r2SCAN predicts that VFe2Ir (space group P4/mmm) has a maximum atomic magnetic moment μ_max of 2.71 μB, a saturation magnetisation μ_0M_s of 0.84 T and a magnitude of the spin polarization at the Fermi level of 72 %.
r2SCAN gives CrCu3Se4 (space group P-43m) a maximum atomic magnetic moment μ_max of 1.76 μB, a saturation magnetisation μ_0M_s of 0.07 T, a magnitude of the spin polarization at the Fermi level of 97 % and a ferromagnetic stabilization energy relative to the lowest competing magnetic order of 18 meV per magnetic atom.
r2SCAN predicts that TcLa16O16Se3S8 (space group Cm) has a maximum atomic magnetic moment μ_max of 1.89 μB, a saturation magnetisation μ_0M_s of 0.00 T and a ferromagnetic stabilization energy relative to the lowest competing magnetic order of -2 meV per magnetic atom.
r2SCAN gives AlMn4Ti4H2 (space group Cmcm) (remark: the magnetic order is undecided) a maximum atomic magnetic moment μ_max of 3.20 μB, a saturation magnetisation μ_0M_s of 0.60 T and a magnitude of the spin polarization at the Fermi level of 28 %.
r2SCAN+U predicts that MgCu3Si4O12 (space group P21) (remark: the magnetic order is undecided) has a maximum atomic magnetic moment μ_max of 0.77 μB, a saturation magnetisation μ_0M_s of 0.00 T and a ferromagnetic stabilization energy relative to the lowest competing magnetic order of 0.0 meV per magnetic atom.
r2SCAN+U predicts that MnSrSeO6 (space group P312) has a maximum atomic magnetic moment μ_max of 2.58 μB, a saturation magnetisation μ_0M_s of 0.00 T and a ferromagnetic stabilization energy relative to the lowest competing magnetic order of -1 meV per magnetic atom.
r2SCAN predicts that MoMn3N4 (space group P-43m) has a maximum atomic magnetic moment μ_max of 3.66 μB, a saturation magnetisation μ_0M_s of 0.00 T and a ferromagnetic stabilization energy relative to the lowest competing magnetic order of -393 meV per magnetic atom.
r2SCAN gives NiCoMnMg3 (space group F-43m) a maximum atomic magnetic moment μ_max of 3.36 μB, a saturation magnetisation μ_0M_s of 0.00 T, a magnitude of the spin polarization at the Fermi level of 0.00 % and a ferromagnetic stabilization energy relative to the lowest competing magnetic order of -13 meV per magnetic atom.
r2SCAN predicts that Sc5UC5 (space group C2/m) (remark: the magnetic order is undecided) has a maximum atomic magnetic moment μ_max of 0.11 μB, a saturation magnetisation μ_0M_s of 0.07 T and a magnitude of the spin polarization at the Fermi level of 13 %.
HSE06+D3 gives WHgI6 (space group P-1) (remark: the magnetic order is undecided) a maximum atomic magnetic moment μ_max of 0.94 μB and a saturation magnetisation μ_0M_s of 0.00 T.
r2SCAN predicts that AlFeEr (space group Amm2) (remark: 4f moments left out) has a maximum atomic magnetic moment μ_max of 2.77 μB, a saturation magnetisation μ_0M_s of 0.15 T, a magnitude of the spin polarization at the Fermi level of 10 % and a ferromagnetic stabilization energy relative to the lowest competing magnetic order of -10 meV per magnetic atom. Measurements on AlFeEr (MgZn2 type, P63/mmc) find a saturation moment per atom of 2.11 μB.
r2SCAN predicts that CaIrO3 (space group Pnma) has a maximum atomic magnetic moment μ_max of 0.46 μB, a saturation magnetisation μ_0M_s of 0.20 T and a magnitude of the spin polarization at the Fermi level of 82 %. When CaIrO3 (Cmcm) is measured, the saturation moment per atom is 0.008 μB (polycrystal, 5 K, SQUID magnetometry).
r2SCAN predicts that Heusler SnTiCo2 has a maximum atomic magnetic moment μ_max of 1.25 μB, a saturation magnetisation μ_0M_s of 0.42 T, a magnitude of the spin polarization at the Fermi level of 100 % and a ferromagnetic stabilization energy relative to the lowest competing magnetic order of 123 meV per magnetic atom. Experiment gives it an ordered moment of 1.03 μB (for Co, Moment per Co) and a saturation moment per atom of 0.4925 μB (L2_1 Heusler, 5 K, SQUID magnetometry).
r2SCAN predicts that CaIr2O5 (space group Pbam) (remark: the magnetic order is undecided) has a maximum atomic magnetic moment μ_max of 0.26 μB, a saturation magnetisation μ_0M_s of 0.00 T, a magnitude of the spin polarization at the Fermi level of 0.00 % and a ferromagnetic stabilization energy relative to the lowest competing magnetic order of 0.0 meV per magnetic atom.
r2SCAN+U gives Bi2MnO4 (space group Imm2) a maximum atomic magnetic moment μ_max of 3.99 μB, a saturation magnetisation μ_0M_s of 0.00 T and a ferromagnetic stabilization energy relative to the lowest competing magnetic order of -6 meV per magnetic atom.
r2SCAN predicts that NiNbSi2 (space group P4/nmm) (remark: the magnetic order is undecided) has a maximum atomic magnetic moment μ_max of 0.43 μB, a saturation magnetisation μ_0M_s of 0.00 T, a magnitude of the spin polarization at the Fermi level of 0.00 % and a ferromagnetic stabilization energy relative to the lowest competing magnetic order of -2 meV per magnetic atom.
r2SCAN gives V2Nb3Ge (space group C2/m) (remark: the magnetic order is undecided) a maximum atomic magnetic moment μ_max of 0.53 μB, a saturation magnetisation μ_0M_s of 0.00 T, a magnitude of the spin polarization at the Fermi level of 0.00 % and a ferromagnetic stabilization energy relative to the lowest competing magnetic order of -3 meV per magnetic atom.
r2SCAN+U gives GdTiMoO6 (space group P21/c) (remark: the magnetic order is undecided) a maximum atomic magnetic moment μ_max of 6.87 μB, a saturation magnetisation μ_0M_s of 0.66 T and a ferromagnetic stabilization energy relative to the lowest competing magnetic order of -1 meV per magnetic atom.
r2SCAN gives Sc2Co3Si5 (space group Ibam) (remark: the magnetic order is undecided) a maximum atomic magnetic moment μ_max of 0.43 μB, a saturation magnetisation μ_0M_s of 0.04 T, a magnitude of the spin polarization at the Fermi level of 2 % and a ferromagnetic stabilization energy relative to the lowest competing magnetic order of 2 meV per magnetic atom.
r2SCAN predicts that GaTb16P15 (space group Im-3m) (remark: 4f moments left out) has a maximum atomic magnetic moment μ_max of 0.56 μB, a saturation magnetisation μ_0M_s of 0.00 T, a magnitude of the spin polarization at the Fermi level of 0.00 % and a ferromagnetic stabilization energy relative to the lowest competing magnetic order of -30 meV per magnetic atom.
r2SCAN+U gives Li5Fe7O12 (space group P2/m) a maximum atomic magnetic moment μ_max of 4.01 μB, a saturation magnetisation μ_0M_s of 1.30 T and a ferromagnetic stabilization energy relative to the lowest competing magnetic order of -22 meV per magnetic atom.
r2SCAN predicts that InNiPt2 (space group Cmcm) has a maximum atomic magnetic moment μ_max of 0.83 μB, a saturation magnetisation μ_0M_s of 0.00 T, a magnitude of the spin polarization at the Fermi level of 0.00 % and a ferromagnetic stabilization energy relative to the lowest competing magnetic order of -4 meV per magnetic atom.
r2SCAN+U+rVV10 gives Mg3NiO4 (space group I4/mmm) a maximum atomic magnetic moment μ_max of 1.65 μB, a saturation magnetisation μ_0M_s of 0.00 T and a ferromagnetic stabilization energy relative to the lowest competing magnetic order of -118 meV per magnetic atom.
r2SCAN gives Co3La4GeC3 (space group Pm-3n) a maximum atomic magnetic moment μ_max of 1.46 μB, a saturation magnetisation μ_0M_s of 0.00 T, a magnitude of the spin polarization at the Fermi level of 0.00 % and a ferromagnetic stabilization energy relative to the lowest competing magnetic order of -107 meV per magnetic atom.
r2SCAN+U gives CoBiSrSbO6 (space group P21) a maximum atomic magnetic moment μ_max of 2.61 μB, a saturation magnetisation μ_0M_s of 0.00 T and a ferromagnetic stabilization energy relative to the lowest competing magnetic order of -7 meV per magnetic atom.
r2SCAN gives Ni3IrO4 (space group Pm-3m) a maximum atomic magnetic moment μ_max of 1.55 μB, a saturation magnetisation μ_0M_s of 0.00 T, a magnitude of the spin polarization at the Fermi level of 0.00 % and a ferromagnetic stabilization energy relative to the lowest competing magnetic order of -74 meV per magnetic atom.
r2SCAN+rVV10 gives Cu2Zr3O (space group P4132) (remark: the magnetic order is undecided) a maximum atomic magnetic moment μ_max of 0.05 μB, a saturation magnetisation μ_0M_s of 0.05 T, a magnitude of the spin polarization at the Fermi level of 8 % and a ferromagnetic stabilization energy relative to the lowest competing magnetic order of 1 meV per magnetic atom.
r2SCAN+U+rVV10 predicts that Zr2CuO5 (space group P21/c) has a maximum atomic magnetic moment μ_max of 0.62 μB and a ferromagnetic stabilization energy relative to the lowest competing magnetic order of -90 meV per magnetic atom.
r2SCAN gives AlMn (space group C2/m) a maximum atomic magnetic moment μ_max of 3.29 μB, a saturation magnetisation μ_0M_s of 0.00 T, a magnitude of the spin polarization at the Fermi level of 0.00 % and a ferromagnetic stabilization energy relative to the lowest competing magnetic order of -44 meV per magnetic atom. As measured, AlMn (phase not stated) has a saturation magnetisation of 0.73 T. As measured, AlMn (τ, P4/mmm) has an ordered moment of 1.94 μB (for Mn).
r2SCANh gives Y8PdIn7O24 (space group P-1) a maximum atomic magnetic moment μ_max of 0.57 μB, a saturation magnetisation μ_0M_s of 0.00 T and a ferromagnetic stabilization energy relative to the lowest competing magnetic order of -1 meV per magnetic atom.
r2SCAN+U gives CuO (space group I41/acd) a maximum atomic magnetic moment μ_max of 0.64 μB, a saturation magnetisation μ_0M_s of 0.00 T and a ferromagnetic stabilization energy relative to the lowest competing magnetic order of -73 meV per magnetic atom. When CuO (C2/c) is measured, the ordered moment is 0.64 μB (for Cu).
r2SCAN+rVV10 predicts that Nb2RuO7 (space group C2/c) has a maximum atomic magnetic moment μ_max of 1.01 μB, a saturation magnetisation μ_0M_s of 0.00 T and a ferromagnetic stabilization energy relative to the lowest competing magnetic order of -156 meV per magnetic atom.